{"compound": "Cs2F6HgPb", "space_group": "Fm-3m", "method": "r2SCAN+rVV10", "total magnetic moment per atom [μB per atom]": 0.0}
{"compound": "BiTbTe3", "space_group": "R-3m", "method": "DFT (r2SCAN)", "electronic part of the relative permittivity (εel)": 14.06}
{"compound": "Au2Na", "space_group": "Fd-3m", "method": "PET-OMAD-S (machine-learned potential)", "atomic volume [A^3/atom]": 20, "lab value": "volume = 20.16 Å³/atom (diffraction)"}
{"compound": "AlGaInN3", "space_group": "P3m1", "system": "-1.6% equibiaxial strain in (0001)", "method": "DFT (PBEsol)", "transverse wave speed cT in a polycrystalline solid [km s⁻¹]": 3.757, "θD from the mean sound velocity [K]": 545.3}
{"compound": "CuLiSb2Sr2", "space_group": "P-6m2", "method": "r2SCAN+rVV10", "atomic volume [A^3/atom]": 27}
{"compound": "RbSe2Y", "space_group": "R-3m", "method": "r2SCAN+rVV10", "crystal density [g/cm³]": 4.57, "cohesive energy per atom [eV/atom]": 4.69}
{"compound": "Al2InN4Sc", "space_group": "P4mm", "method": "B3LYP", "theoretical bandgap [eV]": 2.0}
{"compound": "LiCaN", "space_group": "Pnma", "method": "DFT (r2SCAN)", "electronic part of the relative permittivity (εel)": 5.28, "lowest optical phonon frequency ω_opt(Γ) [cm-1]": 131, "highest zone-centre vibrational frequency including the LO shift [cm-1]": 627, "lowest polar transverse optical phonon frequency ωTO [cm-1]": 241, "static birefringence": 0.11}